Simulation summary

At the r2SCAN level, cuprite Cu2O (+1.5% uniaxial strain along [111]) (remark: without LO-TO splitting) shows a top optical phonon of 650 cm-1. Measurements on unstrained Cu2O (cuprite, Pn-3m) find a highest zone-centre phonon of 605 cm⁻¹ (single crystal, infrared reflectance with Kramers-Kronig transformation).
According to PBEsol, tetragonal Ru2AgNi (P4mm, #99) (remark: without LO-TO splitting) has a top optical phonon of 243 cm-1.
According to HSE06, monoclinic BaAgAuF6 (C2, #5) (+2.25% shear strain between [001] and [010]) (remark: without LO-TO splitting) has a top optical phonon of 627 cm-1.
According to vdW-DF2, SnSe2 (I-42d) (-1.5% uniaxial strain along [110]) (remark: doubtful: it relaxed to a cell whose proportions differ from the given one's by over 8%; without LO-TO splitting) has a top optical phonon of 205 cm-1.